Formula; Space group; System; Functional; Remark; Result; expt.
ZrMgN2(101) slab; #141; 16.0 Å thick layer; HSE06; -; calculated lowest direct bandgap 2.024 eV; -
SnErO; #129; -; r²SCAN; -; formation energy -2.34 eV per atom; -
ScAg2AsSe4; #74; -; r²SCAN+SOC; -; "valence-band spin splitting 0.00 meV; k-linear spin-splitting coefficient of the valence band 0.00 eV Å; conduction-band spin splitting 0.00 meV; k-linear conduction-band spin-splitting coefficient 0.00 eV Å"; -
Ga6Ba2O11; #58; potassium at the barium position (KBa), 4g site at (0.03, 0.15, 0); r²SCAN with HSE06 band edges; further charges may be stable; "ε(0/−) − Ev 1.21 eV; Ec − ε(0/−) 3.32 eV"; -
TcTi3O; #129; -; PBEsol; -; bulk modulus B 187 GPa; -
La2PdSb2; P63mc; neutral Pd interstitial, 40-atom cell, from the pure elements; HSE06; doubtful: it includes the strain energy of another functional's geometry; E_f -0.58 eV; -
ZnLiN; #216; -; RPBE; -; formation energy -0.14 eV per atom; formation enthalpy = -137 kJ/mol (powder, high-temperature oxide melt drop solution calorimetry)
Ni4CdCs5F15; #194; -; r²SCAN+U; -; "average frequency weighted by the Cs partial VDOS 69 cm^-1; average frequency weighted by the Cd partial VDOS 138 cm^-1; average frequency weighted by the Ni partial VDOS 232 cm^-1; average frequency weighted by the F partial VDOS 259 cm^-1"; -
orthorhombic perovskite OsNaO3; -; neutral oxygen vacancy (VO), Wyckoff position 4c at (0.49, 0.25, 0.58), O-rich limit; r²SCAN; -; E_f 3.88 eV; -
BiSn2Au3; #11; -; r²SCAN; -; "unscreened free-carrier plasma energy ħω_p 6.41 eV; minimum principal-axis bare plasma energy ħω_p,min 5.99 eV; lowest bulk plasmon energy 10.74 eV; −ε1/ε2 at 633 nm 1.5; solar absorptance of an opaque sample 17 %; luminous transmittance T_lum for a 10 nm thin film 18 %"; -
Pu4NaO12; #2; -; r²SCAN+U; -; "hull distance 149 meV per atom; crystallographic density Dx 7.13 g/cm³"; -
La4RuAu3; Pm; (010) surface, ending in La2Au2 over La2RuAu and, on the other side, ending in La2RuAu over La2Au2; r²SCAN; -; "average surface energy of the two slab faces 0.91 J/m^2; average isotropic surface stress (positive = tensile) 0.8 N/m"; -
CoLaTeO6; #149; -; r²SCAN and r²SCAN+U; -; "largest component of the Pockels tensor 0.92 pm/V; largest product of the cubed refractive index and the Pockels coefficient 9.19 pm/V; maximum electro-optic figure of merit n³r/ε (ε along the field) 0.66 pm/V"; -
ZnO/Cd0.1875Zn0.8125O on Cd0.1875Zn0.8125O(10−10); -; -; HSE06+SOC; -; "barrier height for electrons going from the first layer to the second layer -0.366 eV; calculated bandgap of the first layer 2.36 eV; calculated bandgap of the second layer 1.95 eV"; -
ZnAl2S4; I-4; at 300 K; r²SCAN; -; "single-grain lattice thermal conductivity κl (a axis, 100 nm grain) 5.5 W m-1 K-1; κL along b in a single 100 nm grain 5.5 W m-1 K-1; phonon thermal conductivity in the c direction inside one 100 nm grain 6.1 W m-1 K-1"; -
CsK2PdF5; P4/mbm; holes; HSE06+SOC; The holes are so heavy that they may hop rather than move in bands, which the calculation assumes; "peak thermoelectric power factor per relaxation time at 300 K 5.1 ×10¹⁰ W/(m K² s); peak thermoelectric power factor per relaxation time at 600 K 3.5 ×10¹⁰ W/(m K² s); peak thermoelectric power factor per relaxation time at 900 K 2.8 ×10¹⁰ W/(m K² s)"; -